Simulation summary

CaBiRhO$_{6}$ in P$\bar{3}$1c
functional: r2SCAN
Neel temperature: 204 K
mean field temperature: 406 K
Curie Weiss temperature: 401 K
magnon bandwidth: 168 meV

SrLa2Fe2O7 in I4/mmm
functional: r2SCAN
Neel temperature: 591 K
mean field temperature: 1130 K
Curie Weiss temperature: -1090 K
magnon bandwidth: 128 meV
fastest magnon speed: 47 km/s

manganese(II) fluoride in Pbcn
functional: r²SCAN+U
Neel temperature: 61 K
mean field temperature: 79 K
Curie Weiss temperature: -68 K
magnon bandwidth: 8.7 meV
fastest magnon speed: 2.9 km/s
measured: MnF2 (bc tetragonal): Néel temperature = 67 K; MnF2 (phase not stated): Curie-Weiss temperature = -82 K (body-centred tetragonal magnetic ion lattice)

MnV4O12 in C2
functional: r²SCAN+U
Neel temperature: 3.3 K
mean field temperature: 4.6 K
Curie Weiss temperature: -3.0 K
magnon bandwidth: 0.93 meV
fastest magnon speed: 0.49 km/s
slowest magnon speed: 0.29 km/s

FrRhF$_{6}$ in R$\bar{3}$
functional: r2SCAN
Neel temperature: 6.1 K
mean field temperature: 8.6 K
Curie Weiss temperature: -8.8 K
magnon bandwidth: 2.3 meV
fastest magnon speed: 1.1 km/s

CsRb5ZnFeO5 in Cm
functional: r²SCAN+U
Neel temperature: 0.90 K
mean field temperature: 3.3 K
Curie Weiss temperature: -2.6 K
magnon bandwidth: 0.50 meV
fastest magnon speed: 0.40 km/s

Sr$_{2}$Fe$_{2}$OSe$_{2}$F$_{2}$ in I4/mmm
functional: r2SCAN
Neel temperature: 111 K
mean field temperature: 297 K
Curie Weiss temperature: -114 K
magnon bandwidth: 52 meV
fastest magnon speed: 15 km/s

SrCrO(AsO$_{4}$) in C2/c
functional: r²SCAN+U
Neel temperature: 36 K
mean field temperature: 182 K
Curie Weiss temperature: -168 K
magnon bandwidth: 33 meV
fastest magnon speed: 17 km/s
slowest magnon speed: 1.0 km/s

RbIrTeO$_{6}$ in P312
functional: r2SCAN
Neel temperature: 25 K
mean field temperature: 41 K
Curie Weiss temperature: 38 K
magnon bandwidth: 16 meV
fastest magnon speed: 1.1 km/s
slowest magnon speed: 0.40 km/s

LaCuMgFeO$_{6}$ in Pc
functional: r²SCAN+U
Neel temperature: 49 K
mean field temperature: 77 K
Curie Weiss temperature: -0.71 K
magnon bandwidth: 15 meV
fastest magnon speed: 4.2 km/s
slowest magnon speed: 1.7 km/s

NiVSe$_{2}$ in P2$_{1}$/c
functional: r²SCAN+rVV10
Neel temperature: 109 K
mean field temperature: 213 K
Curie Weiss temperature: 99 K
magnon bandwidth: 204 meV
fastest magnon speed: 25 km/s

CoF3 in C2/c
functional: r²SCAN+U
Neel temperature: 373 K
mean field temperature: 525 K
Curie Weiss temperature: -563 K
magnon bandwidth: 68 meV
fastest magnon speed: 23 km/s
measured: CoF3 (R-3c): Néel temperature = 460 K

Ca2CoPoO6 in P21/c
functional: r²SCAN+U
Neel temperature: 25 K
mean field temperature: 38 K
Curie Weiss temperature: -32 K
magnon bandwidth: 9.5 meV
fastest magnon speed: 4.9 km/s

C$_{5}$H$_{5}$CoN$_{5}$O$_{3}$ in P$\bar{1}$
functional: r²SCAN+rVV10
Neel temperature: 7.6 K
mean field temperature: 48 K
Curie Weiss temperature: 35 K
magnon bandwidth: 15 meV
fastest magnon speed: 1.1 km/s
slowest magnon speed: 0.42 km/s

In$_{2}$AlMoO$_{6}$ in R3
functional: r²SCAN+U
Neel temperature: 1.6 K
mean field temperature: 4.6 K
Curie Weiss temperature: -2.6 K
magnon bandwidth: 1.9 meV
fastest magnon speed: 0.57 km/s
slowest magnon speed: 0.08 km/s

Ba$_{2}$Pb$_{2}$YCu$_{3}$O$_{8}$ in P222$_{1}$
functional: r2SCAN
Neel temperature: 210 K
mean field temperature: 366 K
Curie Weiss temperature: -329 K
magnon bandwidth: 439 meV
fastest magnon speed: 140 km/s

Ra$_{2}$FeWO$_{6}$ in I4/mmm
functional: r²SCAN+U
Neel temperature: 12 K
mean field temperature: 17 K
Curie Weiss temperature: -34 K
magnon bandwidth: 3.3 meV

CsCoInF$_{6}$ in Imma
functional: r²SCAN+U
Neel temperature: 8.8 K
mean field temperature: 30 K
Curie Weiss temperature: -29 K
magnon bandwidth: 5.1 meV
fastest magnon speed: 2.8 km/s
slowest magnon speed: 0.66 km/s